Within DFT-PBEsol, Bi1 Cd2 Ga1 O6 (R3, #146) is found to have a cell volume per atom of 12.3 Å³ per atom.
Ge2 In3 Mg3 Ni1 (P-62m, #189) was studied in DFT-r2SCAN, where its reflection dip wavelength λ_dip equals 460 nm and its minimum reflectance of the dip equals 59 %.
Within r2SCAN+U shifted to the HSE06 gap, Cr1 F6 K2 Rb1 (P2₁/c, #14) is found to have a direct optical absorption onset E_onset at 1 μm⁻¹ of 8.45 eV, a calculated onset–gap separation (E_onset − E_gap) of 2.43 eV, a direct optical absorption onset E_onset at 10 μm⁻¹ of 8.73 eV, a direct optical absorption coefficient α at λ = 589 nm of 0.00 per μm and a η_max of an ideal 0.5 μm thick solar cell (direct transitions only) of 0.0 %.
InAlP₂(001) covered by ScSi was studied in DFT-r2SCAN, where its interfacial energy σ equals -0.01 J m-2.
ThCoSi3 (I4mm) was studied in DFT-r2SCAN, where its D(E_F) equals 0.31 per eV per atom.
Electron transport in Ba1 H2 O14 P4 Si1 (P-1, #2) was studied in HSE06+SOC, where its thermopower at room temperature for a doping level of 1e+18 cm⁻³ equals -414 uV/K, its thermopower at room temperature for a doping level of 1e+19 cm⁻³ equals -222 uV/K and its thermopower at room temperature for a doping level of 1e+20 cm⁻³ equals -74 uV/K.
PbGeTeO6 (P312) was studied in SevenNet-0 (machine-learned potential), where its lowest zone-center optical phonon frequency (negative if imaginary) equals 68.27 cm⁻¹.
As1 Cd1 Cs1 O4 (P2₁/m, #11) was studied in DFT-HSE06, where its calculated smallest direct gap equals 4.42 eV.
Within r2SCAN+rVV10, RbSeH·H₂O (Cmc2₁, #36) is found to have a principal EFG component V_zz at the Rb site of 1.67 ×10²¹ V/m², an EFG asymmetry parameter η at the Rb site of 0.10, a magnitude of e²qQ/h at the Rb site of 5.39 MHz, a Rb NQR frequency ν_NQR (highest line) of 2.70 MHz, a principal EFG component V_zz at the O site of -12.7 ×10²¹ V/m² and an EFG asymmetry parameter η at the O site of 0.82.
Within DFT-PBEsol, a Re_{In} center in A15 Nb₃In (1 out of 8) is found to have a density of electronic states g(E) within roughly 0.4 eV on either side of the Fermi level of 1.146 states/eV per atom.
Within DFT-r2SCAN, Ba1 Cu2 O8 V2 (I-42d, #122) (T/K = 600) is found to have a lattice contribution to the thermal conductivity along a within one grain of size 100 nm of 0.97 W/m-K, a b-axis lattice thermal conductivity of a single 100 nm grain of 0.97 W/m-K and a lattice contribution to the thermal conductivity along c within one grain of size 100 nm of 1.7 W/m-K.
Within DFT-r2SCAN, Fe2Co3Ga (P-3m1) is found to have a density of electronic states g(E) within roughly 0.4 eV on either side of the Fermi level of 0.273 states/eV per atom, a spin polarization near the Fermi level of 14.94 % and a largest local spin magnetic moment μ_spin of 2.977 μB.
Within DFT-PBEsol, Co8 Pt1 (I4/mmm, #139) is found to have a cell volume per atom of 11.0 Å³ per atom.
Within DFT-r2SCAN, Ca2 Ga4 Pt3 Si1 (P-4m2, #115) is found to have a principal EFG component V_zz at the Ca site of 1.74 ×10²¹ V/m², an EFG asymmetry parameter η at the Ca site of 0.24, a magnitude of e²qQ/h at the Ca site of 1.72 MHz, a Ca NQR frequency ν_NQR (highest line) of 0.366 MHz, a principal EFG component V_zz at the Si site of -3.64 ×10²¹ V/m² and an EFG asymmetry parameter η at the Si site of 0.00.
Bi1 In2 Se4 (P4/nnc, #126) was studied in r2SCAN+rVV10 shifted to the HSE06 gap, where its calculated onset–gap separation (E_onset − E_gap) equals 0.31 eV, its direct optical absorption onset E_onset at 10 μm⁻¹ equals 2.73 eV, its direct optical absorption coefficient α at λ = 589 nm equals 0.00 per μm and its η_max of an ideal 0.5 μm thick solar cell (direct transitions only) equals 9.8 %.
Al4CO4 (Cmc21) (-2% uniaxial strain along [010]) was studied in r2SCAN+D3(BJ)-ATM, where its cell volume per atom equals 12.2 Å³ per atom. In experiments on unstrained Al4CO4 (Cmc21), the volume is 12.46 Å³/atom (diffraction).
Within DFT-r2SCAN, Cu1 K1 Nd2 S4 (Cmcm, #63) is found to have a K-projected mean phonon frequency of 107 cm⁻¹, a Nd-projected mean phonon frequency of 112 cm⁻¹, a Cu-projected mean phonon frequency of 109 cm⁻¹ and a S-projected mean phonon frequency of 223 cm⁻¹.
Eu1 O7 Si2 Zn2 (Cmcm, #63) was studied in DFT-r2SCAN, where its shortest Si–O distance equals 1.61 Å, its shortest Zn–O distance equals 1.94 Å and its shortest Eu–O distance equals 2.50 Å.
The (10-11) surface plane of 4H-Ag (11.4 Å thick film) was studied in SCC-DFTB (tight binding), where its surface energy γ equals 1.16 J m-2. In experiments on Ag (Fm-3m), the mean surface energy is 1.14 J/m².
Within DFT-r2SCAN, hexagonal Y(OH)3 (P63/m) is found to have a shear modulus G of 35.0 GPa, an E-modulus of 92.0 GPa, a Poisson's ratio σ of 0.31, a calculated density of 3.85 g cm⁻³, a modulus of hydrostatic compression of 79.4 GPa and a universal anisotropy index A^U of 0.23. Measurements on Y(OH)3 (P63/m) find a density of 3.81 g/cm³ (hexagonal).
Within DFT-r2SCAN, Pd3Au2Cd (Cmmm) is found to have a cell volume per atom of 16.4 Å³ per atom.
A Ti_{Zn} (q = 0) center in N2 Ti4 Zn1 (Cmcm, #63) (supercell of 42 atoms) was studied in SCAN+rVV10, where its density of electronic states g(E) within roughly 0.4 eV on either side of the Fermi level equals 0.482 states/eV per atom.
Within DFT-r2SCAN, Al3 Ca3 Ge2 Pt1 (P-62m, #189) is found to have a ħω_p (intraband, unscreened) of 3.31 eV, a minimum Drude plasma frequency over polarization directions of 2.90 eV, a lowest bulk plasmon energy of 14.22 eV, a solar absorptance at zero transmittance of 50 %, a visible light transmission (VLT) through a 10 nm film of 21 % and a width of the energy range where the principal components of Re ε differ in sign of 0.00 eV.
Within DFT-HSE06, Cu1 Ni1 Te1 (F-43m, #216) ((001) plane strained biaxially by -2%) (remark: doubtful: the k-mesh, or the interpolation on it, may be too coarse; without LO-TO splitting) is found to have a highest-frequency Γ mode without LO–TO splitting of 228 cm⁻¹.
Al2 O6 Sr3 (I4/mmm, #139) (T/K = 600) was studied in DFT-r2SCAN, where its wavenumber below which vibrational modes carry 50% of the heat current equals 99 cm⁻¹ and its wavenumber below which vibrational modes carry 90% of the heat current equals 442 cm⁻¹.
Ba2NpRuO6 (Fm-3m) was studied in r2SCAN+U, where its 5p orbital population per Ba atom (occupied states) equals 5.9, its E_F-referenced center of mass of the occupied Ba 5p partial DOS equals -13.05 eV, its 6d orbital population per Np atom (occupied states) equals 1.6, its E_F-referenced center of mass of the occupied Np 6d partial DOS equals -4.79 eV, its 5f orbital population per Np atom (occupied states) equals 3.8 and its E_F-referenced center of mass of the occupied Np 5f partial DOS equals -2.02 eV.
Ga6 La4 O15 (Ima2, #46) was studied in DFT-r2SCAN, where its max. phonon frequency equals 761 cm⁻¹, its highest longitudinal-optic mode frequency at the Brillouin zone centre equals 761 cm⁻¹, its average phonon frequency equals 336 cm⁻¹, its Debye temperature from the first moment of the phonon density of states equals 644 K, its maximum phonon gap equals 13 cm⁻¹ and its E_ZPE equals 62.4 meV per atom.
Within r2SCAN+rVV10, Al2 In1 Sb3 (Cc, #9) (T/K = 600) is found to have a cubic anharmonic force as a percentage of the harmonic force at classical thermal displacements of 25, a percent 4-phonon contribution to τ⁻¹ of heat-carrying phonons of 22 and a percentage contribution of tunneling to thermal conductivity of 2.
Within DFT-r2SCAN, Cu7GaSi2 (I4/mmm) is found to have a CIE L* of 92, an a* coordinate in CIELAB color space of -8, a CIELAB b* of 45 and a chroma (C*_ab) of 46.
O vacancy in CsSm(CO3)2 (C2/c) (site 8f at 0.24 0.47 0.37) was studied in DD-RSH-CAM (remark: 4f levels left out), where its (0/2+) transition level above the valence band equals 4.79 eV, its (0/2+) transition level below the conduction band equals 4.00 eV, its (-/0) acceptor level above the valence band equals 7.58 eV, its (-/0) acceptor level below the conduction band equals 1.22 eV, its (2-/-) double acceptor level above the valence band equals 8.46 eV and its (2-/-) double acceptor level below the conduction band equals 0.33 eV.
Within DFT-r2SCAN, C3 Ga3 Mo4 Zr2 (C2/c, #15) is found to have an enthalpy of formation of -0.46 eV atom⁻¹.
Within r2SCAN+rVV10 with HSE06 band edges, a Mn_{As} center in As2 Se2 Te1 (C2/m, #12) (4i position, fractional coordinates 0.3, 0, 0.86) (remark: The perfect crystal gains by a distortion that a defect or a carrier set off in another calculation, so it is probably unstable at 0 K, and these numbers are for the undistorted form) is found to have a PL band width W(300 K) for electron capture by the 0 state of 0.28 eV.